Computed values

r2SCAN run on SrSi₆N₈ (space group No. 44) finished: ε∞ = 4.30, ionic dielectric constant = 8.49, refractive index = 2.07, n_max − n_min = 0.054, below-gap reflectance = 0.122, electronic polarizability volume = 22.0 Å³ per formula unit
r2SCAN run on yavapaiite-type BaGe(PO₄)₂ finished: ε∞ = 2.82, ionic dielectric constant = 5.72, refractive index = 1.68, n_max − n_min = 0.032, below-gap reflectance = 0.064, electronic polarizability volume = 14.1 Å³ per formula unit
HSE06 run on layered perovskite KLaTiO₄ finished: ε∞ = 3.90, refractive index = 1.97, n_max − n_min = 0.072, below-gap reflectance = 0.107, electronic polarizability volume = 11.7 Å³ per formula unit
HSE06 run on BiCuF6 (space group R-3) finished: ε∞ = 3.86, refractive index = 1.97, n_max − n_min = 0.093, below-gap reflectance = 0.106, electronic polarizability volume = 13.4 Å³ per formula unit
r2SCAN run on clinoenstatite (magnesium metasilicate) (space group No. 14) finished: ε∞ = 2.73, ionic dielectric constant = 4.18, refractive index = 1.65, n_max − n_min = 0.010, below-gap reflectance = 0.061, electronic polarizability volume = 4.54 Å³ per formula unit; vs experimental value: refractive index = 1.66 (clinoenstatite, at 589 nm), size of the birefringence = 0.009 (clinoenstatite, single crystal, at 589 nm); MgSiO3 (Pbca): electronic permittivity = 2.66 (along c, 60 K, polarised infrared reflectance)
HSE06 run on Ca₂NCl (calcium nitride chloride) (space group No. 166) finished: ε∞ = 4.08, refractive index = 2.02, n_max − n_min = 0.055, below-gap reflectance = 0.114, electronic polarizability volume = 9.16 Å³ per formula unit
HSE06 run on La₄MgTi₃O₁₂ (space group No. 2) finished: ε∞ = 4.94, refractive index = 2.22, n_max − n_min = 0.064, below-gap reflectance = 0.144, electronic polarizability volume = 33.7 Å³ per formula unit
HSE06 run on xenotime-type holmium orthoarsenate finished: ε∞ = 3.22, refractive index = 1.79, n_max − n_min = 0.111, below-gap reflectance = 0.081, electronic polarizability volume = 7.85 Å³ per formula unit
HSE06 run on krieselite (Al₂GeO₄F₂) finished: ε∞ = 2.70, refractive index = 1.64, n_max − n_min = 0.001, below-gap reflectance = 0.059, electronic polarizability volume = 7.87 Å³ per formula unit
r2SCAN and r2SCAN+rVV10 run on K₂Ba₃Cu₂Sb₂S₁₀ (space group No. 12) finished: ε∞ = 5.67, ionic dielectric constant = 7.34, refractive index = 2.38, n_max − n_min = 0.313, below-gap reflectance = 0.167, electronic polarizability volume = 69.1 Å³ per formula unit
HSE06 run on Ba₄O₃F₂ (space group No. 12) finished: ε∞ = 2.88, refractive index = 1.70, n_max − n_min = 0.096, below-gap reflectance = 0.067, electronic polarizability volume = 19.4 Å³ per formula unit
HSE06 run on MgAlCrS₄ (space group No. 74) finished: ε∞ = 5.78, refractive index = 2.40, n_max − n_min = 0.141, below-gap reflectance = 0.170, electronic polarizability volume = 19.3 Å³ per formula unit
HSE06 run on GeP2Se6 (space group R3) finished: ε∞ = 8.51, refractive index = 2.92, n_max − n_min = 0.626, below-gap reflectance = 0.240, electronic polarizability volume = 38.1 Å³ per formula unit
r2SCAN run on ScGaO₃ (space group No. 15) finished: ε∞ = 3.86, ionic dielectric constant = 8.77, refractive index = 1.97, n_max − n_min = 0.077, below-gap reflectance = 0.106, electronic polarizability volume = 6.85 Å³ per formula unit
r2SCAN+U shifted to the HSE06 gap run on ZnTiMo(PO₄)₃ (space group No. 161) finished: ε∞ = 3.68, optical anisotropy Δn in the long-wavelength limit = 0.115, birefringence (λ = 589 nm) = 1.071, E_onset (direct absorption, α = 1/μm) = 1.52 eV, theoretical energy difference ΔE (absorption onset minus band gap) = 0.01 eV
HSE06 run on BaCuPS₄ (space group No. 82) finished: ε∞ = 4.76, refractive index = 2.18, n_max − n_min = 0.174, below-gap reflectance = 0.138, electronic polarizability volume = 23.9 Å³ per formula unit
r2SCAN shifted to the HSE06 gap + SOC run on BiAsN (space group No. 12) (remark: The value of refractive_index_at_long_wavelengths lies beyond what a crystal can have, so it's doubtful; The value of electronic_permittivity lies beyond what a crystal can have, so it's doubtful) finished: ε∞ = 140, optical anisotropy Δn in the long-wavelength limit = 11.441, birefringence (λ = 589 nm) = 2.041, E_onset (direct absorption, α = 1/μm) = 0.40 eV, theoretical energy difference ΔE (absorption onset minus band gap) = 0.15 eV
HSE06 run on Sr₃Mn₂O₆ (space group No. 139) finished: ε∞ = 4.39, refractive index = 2.10, n_max − n_min = 0.106, below-gap reflectance = 0.125, electronic polarizability volume = 18.8 Å³ per formula unit
r2SCAN+U and HSE06 run on V₂O₃ (vanadium(III) oxide) (space group No. 2) finished: ε∞ = 5.19, ionic dielectric constant = 7.71, refractive index = 2.28, n_max − n_min = 0.216, below-gap reflectance = 0.152, electronic polarizability volume = 7.44 Å³ per formula unit
HSE06 run on LiInMo₃O₈ (space group No. 156) finished: ε∞ = 5.80, refractive index = 2.41, n_max − n_min = 0.564, below-gap reflectance = 0.171, electronic polarizability volume = 21.1 Å³ per formula unit
HSE06 run on CdAl4As4Se (space group R3m) finished: ε∞ = 7.81, refractive index = 2.80, n_max − n_min = 0.038, below-gap reflectance = 0.224, electronic polarizability volume = 39.5 Å³ per formula unit
r2SCAN run on CaYCuSeS₂ (space group No. 63) finished: ε∞ = 6.32, ionic dielectric constant = 8.78, refractive index = 2.51, n_max − n_min = 0.174, below-gap reflectance = 0.186, electronic polarizability volume = 20.1 Å³ per formula unit
r2SCAN run on Ag₂ZnIn₂S₅ (space group No. 8) finished: ε∞ = 6.49, ionic dielectric constant = 3.24, refractive index = 2.55, n_max − n_min = 0.029, below-gap reflectance = 0.190, electronic polarizability volume = 36.2 Å³ per formula unit
r2SCAN+rVV10 shifted to the HSE06 gap run on SiH₃Te (space group No. 2) finished: ε∞ = 32.3, index of refraction n for 589 nm light = 1.51, optical anisotropy Δn in the long-wavelength limit = 7.455, birefringence (λ = 589 nm) = 2.138, E_onset (direct absorption, α = 1/μm) = 0.55 eV